Comparing methods with experiment: lattice constant a

### MoNiP (P-62m)
| source | value | notes |
|---|---|---|
| measured | 5.861 Å | diffraction |
| measured | 5.858 Å | Fe2P type, 298 K, powder X-ray diffraction |
| DFT-PBEsol | 5.794 Å | calculated |
| DFT (r2SCAN) | 5.808 Å | calculated |
| DFT-PBE | 5.852 Å | calculated |

### Pb2Nb2O7 (Fd-3m)
| source | value | notes |
|---|---|---|
| measured | 10.508 Å | cubic pyrochlore |
| DFT-PBE | 10.81 Å | calculated |

### Heusler Mn2VAl (Fm-3m)
| source | value | notes |
|---|---|---|
| measured | 5.897 Å | L2_1 |
| measured | 5.875 Å | L21 |
| hybrid DFT (HSE06) | 6.236 Å | calculated |
| DFT (LDA) | 5.678 Å | calculated |
| DFT-PBE | 5.812 Å | calculated |
| DFT (r2SCAN) | 6.058 Å | calculated |
| PBE0 | 6.228 Å | calculated |

### LiCaPb (P-6m2)
| source | value | notes |
|---|---|---|
| measured | 4.933 Å | 293 K, diffraction |
| DFT (r2SCAN) | 4.945 Å | calculated |

### RhPdO2 (R-3m)
| source | value | notes |
|---|---|---|
| measured | 3.021 Å | powder X-ray diffraction |
| measured | 3.024 Å | 295 K, powder X-ray diffraction |
| measured | 3.025 Å | single crystal, 295 K, single-crystal X-ray diffraction |
| DFT (r2SCAN) | 3.036 Å | calculated |

### Sc3In (Pm-3m)
| source | value | notes |
|---|---|---|
| measured | 4.46 Å | - |
| DFT-PBEsol | 4.461 Å | calculated |
| DFT (r2SCAN) | 4.525 Å | calculated |

### PrMn4Al8 (I4/mmm)
| source | value | notes |
|---|---|---|
| measured | 8.962 Å | CeMn4Al8 type |
| DFT-PBE | 8.938 Å | calculated |

### CaNi2Si2 (I4/mmm)
| source | value | notes |
|---|---|---|
| measured | 3.987 Å | diffraction |
| DFT-PBEsol | 3.948 Å | calculated |
| DFT-PBE | 4.002 Å | calculated |

### Cs3Fe2F9 (P63/mmc)
| source | value | notes |
|---|---|---|
| measured | 6.347 Å | diffraction |
| measured | 6.345 Å | Cs3Fe2F9 type |
| PBE+U | 6.445 Å | calculated |

### BaPtGe (P213)
| source | value | notes |
|---|---|---|
| measured | 6.747 Å | chiral cubic, single crystal, 300 K, x-ray diffraction |
| DFT-PBEsol | 6.746 Å | calculated |
| DFT (r2SCAN) | 6.79 Å | calculated |
| DFT-PBE | 6.849 Å | calculated |

### FePt2Cu (P4/mmm)
| source | value | notes |
|---|---|---|
| measured | 3.891 Å | tulameenite |
| measured | 3.902 Å | tulameenite |
| DFT (r2SCAN) | 2.764 Å | calculated |
| DFT-PBEsol | 3.895 Å | calculated |

### C4H6AuF6N2P (Pa-3)
| source | value | notes |
|---|---|---|
| measured | 9.81 Å | 90 K, diffraction |
| rVV10 | 9.707 Å | calculated |

### KBC4N4 (I41/a)
| source | value | notes |
|---|---|---|
| measured | 6.976 Å | single crystal, single-crystal X-ray diffraction |
| DFT (r2SCAN) | 6.993 Å | calculated |

### AlB2-type MgB2
| source | value | notes |
|---|---|---|
| measured | 3.086 Å | hexagonal |
| measured | 3.083 Å | 295 K, powder XRD |
| measured | 3.08 Å | - |
| measured | 3.083 Å | AlB2 type |
| DFT-PBEsol | 3.063 Å | calculated |
| DFT (LDA) | 3.039 Å | calculated |
| hybrid DFT (HSE06) | 3.072 Å | calculated |
| PBE0 | 3.074 Å | calculated |
| DFT (r2SCAN) | 3.069 Å | calculated |

### Cs2LiInCl6 (R-3m)
| source | value | notes |
|---|---|---|
| measured | 7.318 Å | diffraction |
| DFT-PBEsol | 7.246 Å | calculated |
| DFT (r2SCAN) | 7.336 Å | calculated |

### AuOCl (R-3)
| source | value | notes |
|---|---|---|
| measured | 13.624 Å | diffraction |
| hybrid DFT (HSE06) | 13.73 Å | calculated |